Simulation summary

ilmenite CdTiO3 by r²SCAN+rVV10 => V/N 12 A^3/atom [measured: volume 11.85 Å³/atom (diffraction)]
wurtzite InN [P63mc], at 3 GPa by PBEsol => elastic stiffness c44 46.95 GPa, νH 0.341, longitudinal wave speed cL in a polycrystal 5.576 km s⁻¹, polycrystalline transverse sound velocity 2.736 km s⁻¹, Debye temperature from elastic wave velocities 369.5 K [measured: InN (P63mc): C44 55 GPa (film, grazing-incidence inelastic x-ray scattering); InN (P63mc) at ambient pressure: Debye temperature 674 K (300 K)]